LuTaO4 (P21) by PBE => calculated band gap 3.60 eV
barium tin oxide Ba<sub>3</sub>SnO<sub>5</sub> (I4/mcm, No. 140) by HSEsol => calculated band gap 2.94 eV
sodium lithium aluminum fluoride Na<sub>2</sub>LiAlF<sub>6</sub> (Fm-3m, No. 225) by r2SCAN => ρ 3.06 g cm⁻³, energy above the convex hull of competing phases 27 meV atom⁻¹, cohesive energy 4.67 eV/atom
AgPb<sub>2</sub>SeI<sub>3</sub> (P3m1, No. 156) by PBE0 => heat of formation -0.58 eV/atom
indium nitride In<sub>13</sub>N<sub>3</sub> (R3m, No. 160), wavelength: 633, thickness: 10 by r2SCAN+rVV10 => lowest plasma energy ħω_p over all polarisations 1.99 eV, plasma frequency anisotropy ω<sub>p</sub>,mid/ω<sub>p</sub>,max along the principal axes 1, R(633 nm) 82 %, negative of the ratio of the real to the imaginary part of the permittivity at 633 nm 1.52, CIE 1976 lightness (L*) 92, red–green coordinate a* 0.00
La<sub>2</sub>Rh<sub>3</sub>Ga intermetallic (R-3m, No. 166) by r2SCAN => ρ 9.52 g cm⁻³, cohesive energy 5.37 eV/atom, electronic DOS g(E<sub>F</sub>) 0.38 per eV per atom
Tl3BO3 (P63/m) by HSE06 => calculated band gap 2.11 eV
ordered Hf<sub>0.5</sub>Zr<sub>0.5</sub>N (P4/mmm, No. 123) by PBE => density of states within about 0.2 eV of the Fermi energy 0.320 states/eV per atom, average Fermi velocity 9.809 10⁵ m/s
BiMgF6 (R-3) by r2SCAN => ρ 5.06 g cm⁻³, cohesive energy 3.92 eV/atom
AgOCN (P2<sub>1</sub>/m, No. 11) by the Bethe-Salpeter equation (on r2SCAN's bands) => lowest singlet exciton binding energy from the Bethe–Salpeter equation 0.821 eV, splitting between the lowest singlet and the lowest bright exciton 372 meV, E(first non-dark singlet) − E(S<sub>1</sub>) 372 meV, energy of the lowest singlet exciton relative to the lowest triplet 387.9 meV
MgZnP4 (P21/c) by r2SCAN+rVV10 => net spin moment 0.00 μB/atom
cristobalite-type BPO<sub>4</sub> by PBE => CBM effective mass 0.58 m_e
Ti3V2Si3 (P63/mcm) by PW91 (remark: doubtful: it includes the strain energy of another functional's geometry) => heat of formation -0.73 eV/atom
Si (I-42d, No. 122) by LAK => net spin moment 0.00 μB/atom
Li3CaMnN3 (R-3) by HSE06 => calculated minimum direct energy gap 2.771 eV, largest local magnetic moment (spin contribution) 2.330 μ_B; vs experiment: band gap = 1.19 eV (powder, diffuse reflectance)
gallium aluminum arsenide Ga<sub>2</sub>AlAs<sub>3</sub> (I-4m2, No. 119), +2.25% uniaxial strain along [100], other dimensions held by PBEsol => mean distance to the closest neighbouring atom 2.473 Å, shortest Al–X distance (X in the first shell) 2.469 Å, d<sub>max</sub> from Al to its first coordination shell 2.486 Å
ScAl2B6 (P6/mmm) by r2SCAN => heat of formation -0.34 eV/atom
ordered Ag<sub>2</sub>Se<sub>0.5</sub>S<sub>0.5</sub> (P2<sub>1</sub>/m, No. 11) by HSE06 => net spin moment 0.00 μB/atom
CdC2O4 (P21/c) by HSE06 => heat of formation -1.22 eV/atom
lithium scandium vanadium oxide LiScVO<sub>4</sub> (Imma, No. 74) by r2SCAN+U => maximum local magnetic moment 0.78 μ_B, net magnetization 0.00 T, energy of the lowest non-ferromagnetic order relative to the ferromagnetic state -8 meV per magnetic atom
DyPt₂In (Fm3̄m, No. 225) by PBE => ρ 14.06 g cm⁻³, electronic DOS g(E<sub>F</sub>) 0.45 per eV per atom
α-quartz SiO<sub>2</sub> (P3<sub>1</sub>21, No. 152), +3% biaxial strain in the (0001) plane by Vashishta (force field) => strain energy 5.065 meV atom⁻¹, mean in-plane stress σ<sub>∥</sub> (positive = tensile) 2.086 GPa
platinum aluminum silicide Pt<sub>3</sub>Al<sub>5</sub>Si (Imm2, No. 44), wavelength: 633, thickness: 10 by PBEsol => lowest plasma energy ħω_p over all polarisations 6.47 eV, plasma frequency anisotropy ω<sub>p</sub>,mid/ω<sub>p</sub>,max along the principal axes 0.94, average interband ε<sub>2</sub> from 800 to 2500 nm 26.2
LaNi2SbO6 (P63/m) by r2SCAN+rVV10 => ρ 5.96 g cm⁻³, energy above the convex hull of competing phases 27 meV atom⁻¹, cohesive energy 5.43 eV/atom